Simulation summary

- PaOSI (No. 160): r2SCAN+rVV10 distance to the convex hull 13 meV/atom, atomisation energy per atom 5.89 eV per atom, theoretical density 7.21 g/cc, E_form (SOC) -2.340 eV per atom
- Zn7S2Se2Te3 (R3m): Stillinger-Weber (force field) (remark: without LO-TO splitting) highest optical phonon frequency at Γ 417 cm⁻¹
- Ge3PO4F3 (No. 1), S_O center (site 3 of 4), 12.5% S: PBEsol a 4.709 Å, b 7.041 Å, lattice parameter c 7.023 Å, average distance from the impurity site to its closest neighbour 2.042 Å, relative change in mean atomic volume 4.375 %
- BaZnGaF7 (P21/c): r2SCAN0 cell volume per atom 12.9 A^3/atom; vs measured: volume 13.11 Å³/atom (295 K, diffraction)
- (11-20) NiRhSi4 surface (No. 166), 3.9 Å film: r²SCAN average distance from each atom to its closest neighbor 2.325 Å, geometric slab thickness excluding atomic radii 2.216 Å, minimum atomic pair distance r_min 2.266 Å
- Co4Fe3Si (No. 166): r²SCAN cell volume per atom 11.2 A^3/atom
- AgPd3Te (No. 11): r²SCAN average Bader volume of Pd 16.5 Å3, average Bader volume of Ag 16.3 Å3, average Bader volume of Te 19.9 Å3
- Sr2CaO3 (Fddd): r²SCAN O 2p PDOS per atom integrated over occupied states 5.4, VBM-referenced center of mass of the occupied O 2p partial DOS -0.85 eV
- LaNa3O3 (No. 221): HSE06 computed E_gap 2.32 eV
- Ga2SiTe (No. 122): r2SCAN+rVV10 computed E_gap 1.04 eV
- Ag2PtCa4 (No. 166): r²SCAN average partial charge on calcium by Bader partitioning 1.31 e, average partial charge on platinum by Bader partitioning -1.96 e, average partial charge on silver by Bader partitioning -1.63 e
- Mg0.625Cr0.375S (Fm-3m), random alloy: r²SCAN E_mix 43.1 meV/atom, ΔH_mix/[x(1 − x)] 0.368 eV per shared site, theoretical density 3.22 g/cc, deviation from Vegard's law, (V − V_Vegard)/V_Vegard 1.1 %
- Zn2NaKAs2 (No. 164), wavelength: 630, thickness: 600, diameter: 10, bias: 0.5, gap: HSE06, bands: semilocal: AMSET (on r2SCAN's bands) electron drift mobility in the photodiode 541.0 cm2/V·s, hole mobility in the photodiode 112.7 cm2/V·s
- Be2LaB3O8 (No. 1): r2SCAN, static, by perturbation theory maximum static SHG coefficient for parallel polarizations 3.62 pm/V, powder-averaged static SHG coefficient 2.02 pm/V
- YSrO2 (No. 12): r²SCAN (remark: the magnetic order is undecided) maximum atomic magnetic moment μ_max 0.08 μB, magnetization 0.01 T, magnitude of the spin polarisation of the Fermi-level density of states 24 %
- WVO4 (Pbcn), (010) surface, 11.0 Å film: PBEsol (remark: not the ground state) density of states within about 0.2 eV of the Fermi energy 0.540 states/eV per atom, spin polarization near the Fermi level 62.27 %, largest on-site spin moment 1.721 μB
- filled skutterudite Os4ThAs12, p-type conduction: HSE06 + SOC S (300 K, doping 1e+18 cm⁻³) 360 uV/K, S (300 K, doping 1e+19 cm⁻³) 174 uV/K, S (300 K, doping 1e+20 cm⁻³) 60 uV/K
- AlPt4Sc5 (No. 123): r²SCAN density of states at the Fermi energy including spin-orbit interaction 0.56 per eV per atom, atomisation energy per atom including spin-orbit effects 5.54 eV per atom
- Al6As5Sb (No. 6): PBEsol computed E_gap 0.87 eV
- GaSrCsSe3 (No. 63): r2SCAN+rVV10 electron effective mass m_n* (density of states) 0.39 m_e, effective density of states in the conduction band at 300 K 6.2e+18 per cm³, energy of the next conduction band above the lowest one 0.48 eV, effective mass of holes 1.1 m_e, m_dh* 2.9 m_e, effective DOS N_v (T = 300 K) 1.2e+20 per cm³
- TiNiGa (P-6m2): r²SCAN reflectance at 450 nm 50 %, reflectance at 550 nm 52 %, reflectance at 633 nm 52 %, reflectance at 650 nm 52 %
- monazite-type SrSeO4, Li_i center, in equilibrium with the phases into which the crystal would decompose: r2SCAN with HSE06 band edges (remark: further charges may be stable) defect formation energy at the valence band maximum (q = +1) -2.82 eV
- LaOH (No. 166): AM05 cell volume per atom 15.3 A^3/atom
- SnAu2Cu2 (No. 127): r²SCAN imaginary part of the dielectric constant due to interband transitions at 0.5 eV 105, imaginary part of the dielectric constant due to interband transitions at 0.75 eV 85, imaginary part of the dielectric constant due to interband transitions at 1 eV 62, imaginary part of the dielectric constant due to interband transitions at 1.25 eV 37, imaginary part of the dielectric constant due to interband transitions at 1.5 eV 21, imaginary part of the dielectric constant due to interband transitions at 2 eV 16